Calculated properties

formula; symmetry; system; theory; atomic volume [Å3/atom]; experimental value
rhombohedral Y4Rh2Pd intermetallic; R-3m; -; r²SCAN; 22.9; -
trigonal LiCsTeSe; P3m1; -; HSE06; 37.0; -
Li9RhPt6Al20; C2/m; -; BEEF-vdW; 14.4; -
monoclinic Ba2Sn3O8 (barium tin oxide); C2/m; -; PBEsol+D3; 16.2; -
tetragonal WTiSi4 (tungsten titanium silicide); P4/nmm; -; PBEsol; 13.6; -
tetragonal Ge2Si; I4/mmm; started as I4/mmm; PBEsol; 19.1; -
monoclinic MgVSe2 (magnesium vanadium selenide); C2/m; -; MS-PBEl; 19.9; -
monoclinic C7H4Cl5FOTi; P2_1/c; -; r²SCAN+rVV10; 15.2; -
Sn5SSe3Te; R3m; -; LDA; 26.0; -
L12 Ir3Ta; Pm-3m; -; PBEsol; 14.7; volume 14.67 Å³/atom (diffraction)
tetragonal Mn2AlPb intermetallic; I4mm; -; HSE06; 15.7; -
Na4OI2; I4/mmm; -; r²SCAN; 24.5; volume 25.03 Å³/atom (diffraction)
orthorhombic ZrNi3 intermetallic; Fmmm; -; EAM (force field); 12.8; ZrNi3 (P63/mmc): volume 13.27 Å³/atom (diffraction)
monoclinic Ga3Al3In2P6Sb2; Cm; -; PBEsol; 23.6; -
trigonal Sc3NbN4 (scandium niobium nitride); P-3m1; -; r²SCAN; 11.2; -
tetragonal MnPt3Zn4 intermetallic; I4/mmm; -; r²SCAN; 14.2; -